DFT results

r²SCAN+rVV10 run on cubic HfN (100) on a B2 TmTl (100) substrate finished: work of separation (WoS) = 2.58 J m⁻², smallest cross-interface atomic separation = 2.36 Å, Φ(HfN) − Φ(TmTl) = -1.30 eV
r²SCAN+rVV10 run on AgBiO2 in P21/m finished: electron effective mass along b = 0.36 m0, electron m* at 3° relative to the a axis = 0.44 m0, me* at 3° from the ab-plane normal = 1.2 m0
r²SCAN+SOC run on monoclinic AlNbO4, mobile holes (h⁺) finished: Seebeck coefficient α for a doping density of 1e+18/cm³ at 300 K = 736 μV/K, Seebeck coefficient α for a doping density of 1e+19/cm³ at 300 K = 538 μV/K, Seebeck coefficient α for a doping density of 1e+20/cm³ at 300 K = 342 μV/K, Seebeck coefficient α for a doping density of 1e+21/cm³ at 300 K = 158 μV/K
r²SCAN+D3(BJ)-ATM run on AlCaFO4Si in No. 15 finished: volume per atom = 10.7 A^3/atom; vs observed: volume = 10.75 Å³/atom (diffraction)
r²SCAN with HSE06 band edges run on FO3ScTe in No. 52, H interstitial (H_{i}), in the growth limit that most favours this defect finished: charge-state +1 formation energy (EF at the VB maximum) = -1.46 eV, charge-state 0 formation energy (EF at the VB maximum) = 1.73 eV, charge-state -1 formation energy (EF at the VB maximum) = 4.95 eV
r²SCAN+U+rVV10 and HSE06 run on monoclinic MnSO3·3H2O finished: ε(0) = 6.0
r2SCAN run on amorphous Fe48P21Co17B14 (remark: a learned potential made the glass) finished: harmonic heat capacity at 500 K = 0.525 kJ/(kg K), harmonic heat capacity at 600 K = 0.534 kJ/(kg K)
r2SCAN run on CuTiO3 in P-1, at 300 K finished: 3rd-order/2nd-order force ratio in percent for thermal displacements with classical statistics = 16, percentage share of four-phonon interactions in the scattering of heat-conducting phonons = 10, percentage of lattice thermal conductivity from wave-like tunnelling = 6
r²SCAN+rVV10 run on triclinic BH3O3 in No. 2 finished: elastic constant C11 = 20.0 GPa, elastic constant C12 = 4.6 GPa, elastic constant C13 = 3.9 GPa, elastic constant C22 = 61.0 GPa, elastic constant C23 = 28.7 GPa, elastic constant C33 = 65.4 GPa
r2SCAN run on Ga3In4N7 in No. 144, temperature: 300 finished: LTC in the direction of easiest heat flow at 300 K from the phonon Boltzmann equation at the r2SCAN level = 37.81 W/m-K, directionally averaged lattice thermal conductivity κl at 300 K for a monoisotopic composition (Peierls–Boltzmann equation, r2SCAN) = 37.68 W/m-K, 4-phonon to total scattering rate ratio for heat-carrying modes (phonon BTE, r2SCAN, 300 K) = 3.4 %, MFP below which phonons contribute 50% of κ_lat at 300 K (r²SCAN, BTE) = 403.8 nm, aa component of the lattice thermal conductivity tensor at 300 K (BTE with r2SCAN force constants) = 36.75 W/m-K, phonon thermal conductivity along b at 300 K from r²SCAN Boltzmann transport calculations = 36.75 W/m-K
r2SCAN run on AlO3Pr in No. 167 finished: volume per atom = 10.8 A^3/atom; vs observed: volume = 10.78 Å³/atom (diffraction)
HSE06 run on HfIn2Zr3 in No. 164 finished: bulk modulus K = 107 GPa
r2SCAN run on BeMgO2 in No. 29 finished: enthalpy of formation = -2.93 eV/atom
r²SCAN+rVV10 run on CuAlI2Br2 in C2 finished: electron density-of-states effective mass = 0.36 m0, effective density of states for electrons at T = 300 K = 5.5e+18 per cm³, energy distance from the lowest conduction band to the next = 0.68 eV, hole mass = 3.0 m0, density of states effective mass of holes = 7.0 m0, Nv at 300 K = 4.6e+20 per cm³
r2SCAN run on InNY3 in No. 221 finished: bulk modulus K = 92 GPa
r²SCAN+rVV10 run on BeCsTe3Ti in No. 11 finished: saturation magnetisation μ_0M_s = 0.061 T, DOS spin polarization at EF = 100 %
HSE06 run on CuAlTe2 in I-42d finished: enthalpy of formation = -0.51 eV/atom
r²SCAN+rVV10 with HSE06 band edges run on SnB2O3F2 in P31m, interstitial H, in the growth that favours it most (remark: further charges may be stable) finished: formation energy ΔEf with the Fermi level at the center of the bandgap = 2.24 eV
HSE06 run on 4H-SiC(0001) contacted by Ti(0001), with chlorine in an interstitial site at the interface, 3.05·10¹⁴ at./cm² (remark: the contact is strongly strained; a lone dopant may differ; an idealized interface; the same calculation in r2SCAN failed its lab check on Si and Ge) finished: relative energy of the interstitial in the interior of 4H-SiC (main interface site = 0) = 10.16 eV, interfacial interstitial energy relative to the main interface site = 0.00 eV, energy of an interstitial in bulk Ti relative to the main interface site = 0.25 eV
r2SCAN run on Mg2Sc3 in No. 123 finished: volume scaling exponent of the magnetic moment = 0.41, bulk modulus = 52.6 GPa
HSE06 run on Ba2Ca2O11P2Se in No. 14 finished: theoretical band-gap energy = 6.26 eV
HSE06 run on CaO11P4 in No. 64, O-site F (F_{O}), at (0, 0.13, 0.4), Wyckoff 8f finished: E(+/-) - E_VBM = 4.33 eV, E_CBM - E(+/-) = 3.08 eV
r2SCAN run on GaNTi3 in No. 63 finished: enthalpy of formation = -1.18 eV/atom
r2SCAN run on AuPtSn2 in No. 59 finished: Sn 5p orbital occupancy per atom = 2.5, tin 5p band centre (filled states only, Fermi level at zero) = -3.63 eV